| crystal | symmetry | system | experimental value | method | remark | result |
|---|---|---|---|---|---|---|
| 3C-SiC | - | vacancy-H pair (V_{C}–H_{i}) | - | HSE06 hybrid DFT | the atom fills the vacancy | binding energy (positive if they attract) (Fermi level at the valence band's top) 0.80 eV |
| Pt8Te | I4/mmm | - | - | r2SCAN meta-GGA | - | interband ε2 (0.5 eV) 89; interband ε2 (0.75 eV) 96; interband ε2 (1 eV) 75; interband ε2 (1.25 eV) 66; interband ε2 (1.5 eV) 50; interband ε2 (2 eV) 29 |
| MnPt3 | I4/mmm | - | - | DFT (PBEsol) | - | plasma energy (carriers by spin, each) 2.6 eV; states at Fermi level (carriers by spin, each) 0.40 per eV per atom; electron phonon coupling lambda (carriers by spin, each) 0.27; transport electron phonon coupling (carriers by spin, each) 0.27 |
| CaTiIrAl | F-43m | - | - | r2SCAN meta-GGA | doubtful: two programs disagree under PBEsol | hole mass (harmonic mean over directions) 1.080 m_e |
| Al2TiBr8 | Pnnm | - | - | HSE06 hybrid DFT | - | theoretical band gap 3.0 eV |
| Co2Pt4AuNi | P4mm | - | - | PET-OMat-S (machine-learned potential) | - | bulk modulus 187 GPa |
| YRhIn2 | Cmcm | - | - | PET-OMat-S (machine-learned potential) | - | bulk modulus 87 GPa |
| Sr2AgIn12 | P4/nbm | - | - | r2SCAN meta-GGA | - | electrons per atom (filled shells, Ag 4d) 9.7; band centre from the Fermi level (filled shells, Ag 4d) -5.62 eV; electrons per atom (filled shells, In 5s) 1.2; band centre from the Fermi level (filled shells, In 5s) -5.50 eV; electrons per atom (filled shells, In 5p) 2.1; band centre from the Fermi level (filled shells, In 5p) -2.93 eV |
| HfTi2NiPd3As4 | Pm | - | - | r2SCAN meta-GGA | - | bulk modulus 141 GPa |
| Cr2MnNi9 | P4/mmm | - | - | r2SCAN meta-GGA | - | interband ε2 (3 eV) 22; interband ε2 (5 eV) 5.0 |
| Cr(SO4)2 | P1 | - | - | r2SCAN+U | - | energy above hull 79 meV/atom; density 2.88 g/cm³ |
| ordered Cd0.8Zn0.2Se0.4Te0.6 | R3m | - | - | HSE06 hybrid DFT | - | theoretical band gap 1.1 eV |
| Pt2Cu3Au3 | P2/m | 1 + 1 superlattice | - | DFT (PBEsol) | - | theoretical band gap 0.0 eV |
| ordered Sc0.5Al0.5N | P-4m2 | (001)-plane biaxial strain: -2% | - | r2SCAN meta-GGA | without LO-TO splitting | top optical phonon 694 cm-1 |
| NbMnPd14 | P4/mmm | - | - | r2SCAN meta-GGA | - | mean Bader charge (Nb) 1.58 e; mean Bader charge (Mn) 0.99 e; mean Bader charge (Pd) -0.18 e |
| Cs7SbH2Br2 | Imm2 | - | - | r2SCAN+rVV10 | - | quadrupole coupling size (H) 0.0065 MHz; highest NQR line (H) 0.0053 MHz; field gradient Vzz (Br) 3.20 ×10²¹ V/m²; field gradient's asymmetry (Br) 0.34; quadrupole coupling size (Br) 23.9 MHz; highest NQR line (Br) 12.2 MHz |
| SrPd6As2 | P4/mmm | - | - | r2SCAN meta-GGA | - | mean interband ε2 from 800 to 2500 nm 39 |
| ordered Hf0.5Ti0.5Ge2 | Amm2 | - | - | PET-MAD-S 1.6 (machine-learned potential) | - | shear modulus (Hill average) 67.74 GPa; Young's modulus (Hill average) 167.5 GPa; Poisson's ratio (Hill average) 0.236; longitudinal speed of sound in a polycrystal 4.806 km/s; transverse speed of sound in a polycrystal 2.825 km/s; elastic Debye temperature 363.6 K |
| 1:2 ordered perovskite Ba3MgTa2O9 | - | for T = 600 K | - | r2SCAN meta-GGA | - | lattice thermal conductivity within one 100 nm grain (a) 2.8 W/(m K); lattice thermal conductivity within one 100 nm grain (b) 2.8 W/(m K); lattice thermal conductivity within one 100 nm grain (c) 2.4 W/(m K) |
| Sr2Zn3NiSi4N2 | C222 | - | - | PBEsol+DMFT | - | largest lasting moment of a d shell in the paramagnet 0.027 μB; largest instantaneous moment of a d shell 0.959 μB; mass enhancement of the quasiparticles 1.050 |
| MnRhCoSi | F-43m | - | - | DFT (PBEsol) | - | elastic constant C12 195.6 GPa; elastic constant C44 118.0 GPa; largest spin moment on one atom 3.283 μB; magnetocrystalline anisotropy (positive for an easy axis) 0.000 meV/atom; magnetocrystalline anisotropy per volume (positive for an easy axis) 0.000 MJ/m³; orbital moment of the most magnetic element 0.020 μB |
| Mg2Pd4SnBi | R-3m | - | - | r2SCAN meta-GGA | - | states at the Fermi level 0.33 per eV per atom |
| ordered LaIn0.5Ga0.5 | Fm-3m | - | - | r2SCAN meta-GGA | - | electrons per atom (filled shells, In 5p) 1.9; band centre from the Fermi level (filled shells, In 5p) -1.44 eV; electrons per atom (filled shells, Ga 4s) 1.3; band centre from the Fermi level (filled shells, Ga 4s) -5.83 eV; electrons per atom (filled shells, Ga 4p) 1.9; band centre from the Fermi level (filled shells, Ga 4p) -1.41 eV |
| alpha-CaF2 | - | vacancy-H pair (V_{Ca}–H_{i}) | - | HSE06 hybrid DFT | v_Ca–H_i(-3) may not be converged | binding energy (positive if they attract) (v_Ca(-2) + H_i(-1) → v_Ca–H_i(-3)) -0.77 eV |
| SiTeS | Cc | (22-1) surface | - | r2SCAN+rVV10 | may be polar | surface energy 0.6 J/m2 |
| FeIr3 | Pm-3m | (110) surface, ending in half a plane of Ir over FeIr | - | r2SCAN meta-GGA | - | moment within spheres of topmost atoms (Fe) 3.35 μB |
| CaRh2Al3 | Cmcm | - | - | r2SCAN meta-GGA | - | width of hyperbolic range 0.00 eV; mean interband ε2 from 800 to 2500 nm 40 |
| ordered Hf0.25Zr0.25Ti0.5Ge0.5Si1.5 | C2 | - | - | MS2 | doubtful: it includes the strain energy of another functional's geometry | energy of formation -0.4 eV/atom |
| Sr2PtRuO6 | C2/m | for T = 600 K | - | r2SCAN meta-GGA | - | lattice thermal conductivity 2.8 W/(m K); isotopically pure lattice thermal conductivity 2.8 W/(m K); lattice thermal conductivity in 100 nm grains 2.2 W/(m K); lattice thermal diffusivity 0.98 mm²/s; isochoric heat capacity 2.87 MJ/(m³ K); heat capacity weighted anharmonic linewidth percent of frequency 4.9 |
| Tl6Se2S | C2/m | - | - | r2SCAN+rVV10 shifted to the HSE06 gap | - | theoretical onset above band gap 0.60 eV; onset of direct absorption at 10 per μm 1.63 eV; direct absorption at 589 nm 27 per μm; efficiency of an ideal solar cell 0.5 μm thick by direct absorption 15.4 % |
| ordered Hg0.25Zn0.75S0.75Te0.25 | P3m1 | - | - | DFT-LDA | - | theoretical band gap 0.0 eV |
| Cd2ZnSe3 | P3m1 | fixed Cd2ZnS3 cell | unstrained Cd2ZnSe3 (alloy, P63mc): band gap 1.99 eV (295 K, photoluminescence) | revPBE0 | - | theoretical smallest direct gap 2.712 eV |